Simulation summary

HSE06 run on Ta2NbSiC4 (No. 156) finished: wavenumber of the lowest-lying optical phonon at the Brillouin zone centre (negative if imaginary) = 75.99 cm⁻¹
r2SCAN run on PuOs2 (P63/mmc) finished: shortest Os–Os bond length = 2.60 Å, NN Pu–Os separation = 3.10 Å
r2SCAN run on MgB9N (No. 166), V_B⁰ center, Wyck. 18h, x/a = 0.11, y/b = 0.89, z/c = 0.54, B-rich chemical potentials finished: defect formation energy without geometry optimisation = 4.80 eV, change in total magnetic moment = 1 μB
r²SCAN+rVV10 run on BaCaSnSb2 (No. 36), temperature: 300 K finished: κph = 0.75 W/(m·K), lattice thermal conductivity κl in the absence of isotopic disorder = 0.75 W/(m·K), lattice thermal conductivity including grain-boundary scattering (100 nm grains) = 0.59 W/(m·K), lattice heat diffusivity = 0.65 mm²/s, CV per unit volume = 1.16 MJ/(m³ K), heat-capacity-weighted mean anharmonic linewidth relative to frequency (%) = 4.3
r²SCAN+rVV10 run on CoTaTe2 (No. 156) finished: square root of the per-axis mean-square displacement (MSD) of Co at 298 K = 0.076 Å, square root of the per-axis mean-square displacement (MSD) of Ta at 298 K = 0.074 Å, square root of the per-axis mean-square displacement (MSD) of Te at 298 K = 0.082 Å
PBEsol run on scheelite-type YVO4 (I41/a) (remark: without LO-TO splitting) finished: highest optical phonon frequency at Γ = 830 cm⁻¹; vs measured: highest zone-centre phonon 829.4 cm⁻¹ (Raman scattering)
HSE06 run on AuCu3-type LuPt3 finished: formation energy = -1.1 eV/atom
r²SCAN shifted to the HSE06 gap run on Na3Cd2PaS6 (C2/m) finished: absorption threshold for vertical transitions at α = 1 μm⁻¹ = 3.17 eV, computed offset of the absorption onset above the band gap = 0.15 eV, absorption threshold for vertical transitions at α = 10 μm⁻¹ = 3.39 eV, optical absorption coefficient for vertical transitions at a wavelength of 589 nm = 0.00 per μm, theoretical maximum power conversion efficiency of a 0.5 μm thick solar cell from direct absorption = 2.8 %